Computed values

* LiFePO4 (Pnma): HSE03 (remark: not the ground state) calculated band gap 3.80 eV
* lutetium(III) telluride (Lu2Te3) (Fddd, No. 70): r2SCAN+D4 net moment 0.00 μB per atom
* KAuPb (P6_3/mmc, No. 194): r²SCAN density 8.37 g/cm³, energy above competing phases 151 meV/atom, cohesive energy 2.56 eV/atom, states at Fermi level 0.48 per eV per atom
* Cs3AcAsO3(AsO4) (P3m1, No. 156): r²SCAN hole self-trapping energy 1.05 eV, depth of the self-trapped hole's level 2.41 eV
* rock-salt TiN (Fm-3m): PBE density of states within about 0.4 eV of the Fermi level 0.425 states/eV per atom
* RbSiHF6 (P1): r²SCAN density 3.15 g/cm³, energy above competing phases 24 meV/atom
* LiFe2VS4 (P-42m, No. 111): r2SCAN+rVV10 net moment 0.00 μB per atom
* K2BrClF2 (I4mm): r2SCAN+rVV10 density 2.12 g/cm³, energy above competing phases 77 meV/atom, cohesive energy 3.03 eV/atom
* A15 trivanadium silicide: PBEsol (remark: doubtful) shear modulus (Hill average) 41.98 GPa, Young's modulus (Hill average) 118.0 GPa, Poisson's ratio (Hill average) 0.406, longitudinal speed of sound in a polycrystal 6.659 km/s, transverse speed of sound in a polycrystal 2.651 km/s, elastic Debye temperature 384.6 K [measured: Young's modulus 213 GPa (ultrasonic), Poisson's ratio 0.298, longitudinal speed of sound 7.116 km/s (ultrasonic), transverse speed of sound 3.82 km/s (by ultrasound), Debye temperature 500 K (A15, 293 K, calorimetric)]
* TiNi2Sn (Fm-3m, No. 225), at 8 GPa: PET-OMAD-S (machine-learned potential) volume 13.2 Å³ per atom [measured: TiNi2Sn (Fm-3m) at ambient pressure: volume 14.11 Å³/atom (diffraction)]
* Ba2NiTiO6 (R-3m, No. 166): r²SCAN density 6.20 g/cm³, energy above competing phases 56 meV/atom, cohesive energy 5.67 eV/atom
* cristobalite-type BPO4 (I-4): r2SCAN+rVV10 volume 10.3 Å³ per atom [measured: volume 10.38 Å³/atom (diffraction)]
* 6H-silicon carbide, +3% strain along the [0001] axis, no transverse cell relaxation: PBEsol mean distance to the nearest neighbour 1.896 Å, shortest distance from C to its first shell of neighbours 1.895 Å, longest distance from C to its first shell of neighbours 1.938 Å
* ordered WS1.25Se0.75 (P1, No. 1): HSE06@PBE calculated band gap 1.36 eV
* La2MnGaO6 (P2_1/c, No. 14): r2SCAN+U density 6.87 g/cm³
* Y4Hf3O12 (P-1, No. 2): DD-r2SCANH with spin-orbit coupling calculated band gap 7.28 eV
* Cs2AuAs (Cmcm, No. 63): r²SCAN density 6.04 g/cm³, energy above competing phases -43 meV/atom, cohesive energy 2.53 eV/atom
* NbW3 (Pm-3m, No. 221), cell parameters taken from NbIr3: r²SCAN (remark: doubtful) elastic constant C11 -70.41 GPa
* LiMg2Pt (Fm-3m, No. 225), wavelength: 800, thickness: 10: PBEsol least plasma energy over polarisations 6.75 eV, ratio of the second-greatest to the greatest of the three principal plasma energies 1, reflectance at 800 nm 84 %, plasmonic quality −ε1/ε2 at 800 nm 1.88, lightness L* 88, redness a* -6
* YGaSe3 (Cmc2_1, No. 36): derived from a calculation of effective masses (r2SCAN on HSE06+D3's structure, without spin-orbit coupling) mean hole mass within the layers in r2SCAN 1.27 mₑ
* KMg4Sb3 (R-3m): r2SCAN+rVV10 density 3.47 g/cm³, energy above competing phases -2 meV/atom, cohesive energy 2.66 eV/atom
* B2 PdCu (Pm-3m), -2.4% biaxial strain in the (001) plane: PBEsol lowest optical phonon at the zone centre (negative if imaginary) 217.6 cm⁻¹
* Sr2RuH5 (P4/mmm, No. 123): r²SCAN net moment 0.06 μB per atom
* RbNi2Se2 (I4/mmm): r²SCAN volume 21.3 Å³ per atom
* ordered PbHf0.5Ti0.5O3 (P4/mmm, No. 123), at 5 GPa: PBE volume 13.0 Å³ per atom
* NiBeSi (F-43m, No. 216): PBE energy of formation -0.26 eV per atom
* rorisite (CaFCl) (P4/nmm), at 6 GPa: LDA calculated band gap 5.57 eV
* SrMg2N2 (P-3m1, No. 164), cell parameters taken from CaMg2N2: revPBE+SOC calculated smallest direct gap 2.472 eV
* Ca3PdO4 (C2/m), temperature: 300: Boltzmann equation in PET-MAD, on a structure that the potential relaxed and DFT didn't share of the lattice thermal conductivity that is tunnelling between modes at 300 K by the Boltzmann equation in a learned potential 3 %, share of the heat-carrying phonons' scattering that is by four-phonon collisions at 300 K by the Boltzmann equation in a learned potential 9 %, free path beyond which half of the heat is carried at 300 K by the Boltzmann equation in a learned potential 19.9 nm
* quaternary Heusler TaFeCoAl: r²SCAN energy of formation -0.38 eV per atom
* LiB6S3 (C2/m, No. 12): PBE shear modulus 72 GPa, Young's modulus 176 GPa
* CsAsS2O8 (P1, No. 1): the Bethe-Salpeter equation (on r2SCAN's bands) binding energy of the lowest singlet exciton by the Bethe-Salpeter equation 2.106 eV, height of the first bright exciton above the lowest singlet 329 meV, total oscillator strength of the first bright exciton 0.26 per nm³, best-polarised oscillator strength of the first bright exciton 0.8 per nm³, height of the lowest singlet exciton above the lowest triplet 658.8 meV